Within r2SCAN meta-GGA, Pr12Re5C15 (P-62m) is found to have a volume of 18 Å³ per atom.
Ga2CaTeO6 (C2/c) was studied in r2SCAN meta-GGA, where its electrons per atom (filled shells, Te 5p) equals 1.8, its band centre from the valence band top (filled shells, Te 5p) equals -4.59 eV, its electrons per atom (filled shells, O 2p) equals 5.0 and its band centre from the valence band top (filled shells, O 2p) equals -2.57 eV.
AlCuBr4 (I-4) was studied in B1WC, where its theoretical band gap equals 4.0 eV. Measurements on AlCuBr4 (P-42c) find an optical gap of 4.39 eV (powder, diffuse reflectance onset).
In3U (Pm-3m) was studied in r2SCAN meta-GGA, where its bulk modulus equals 69 GPa.
the TiO2(112) (I41/amd)/MgGeN2(010) interface was studied in r²SCAN+rVV10 with HSE06 band edges, where its valence offset (film less substrate) equals -0.60 eV and its conduction offset (film less substrate) equals -1.17 eV.
Within SOGGA, In5As4Sb (I-4m2) (under uniaxial strain of +2.4% in the [001] direction, other dimensions fixed) is found to have a lowest optical phonon at the zone centre (negative if imaginary) of 34.43 cm⁻¹.
Within r2SCAN meta-GGA, Ir4FeY2B4 (Fmmm) is found to have a shear modulus of 127 GPa, a Young's modulus of 319 GPa, a Poisson ratio of 0.26, a density of 12 g/cm³, a hydrostatic bulk modulus of 215 GPa and a universal anisotropy index of 0.21.
Within r2SCAN meta-GGA, Bi2Ca2O5(100) (P-1) (terminated by Bi over O) is found to have an outer atoms move out from slab middle (Bi) of -0.22 Å.
V_Li in Li2GeO3 (Cmc21) (at the allowed chemical potentials that minimize its formation energy) was studied in r²SCAN with HSE06 band edges (remark: further charges may be stable), where its formation energy with Fermi level at valence band top (charge +1) equals 2.20 eV, its formation energy with Fermi level at valence band top (charge 0) equals 2.13 eV and its formation energy with Fermi level at valence band top (charge -1) equals 4.29 eV.
Within r2SCAN meta-GGA, CeNiSn (Pnma) is found to have a resistivity times mean free path along worst axis of 42.4 ×10⁻¹⁶ Ω m².
Within r2SCAN meta-GGA, Cu10ZrLa (Pmmm) is found to have a permittivity at 633 nm (ε1) of -5.2 and a permittivity at 633 nm (ε2) of 13.
Within r²SCAN+rVV10, ZnSb (P21/c) is found to have a theoretical least direct gap of 0.24 eV and a theoretical band gap with spin-orbit coupling of 0.18 eV. In the lab, ZnSb (orthorhombic, Pbca) shows a band gap of 0.5 eV (indirect).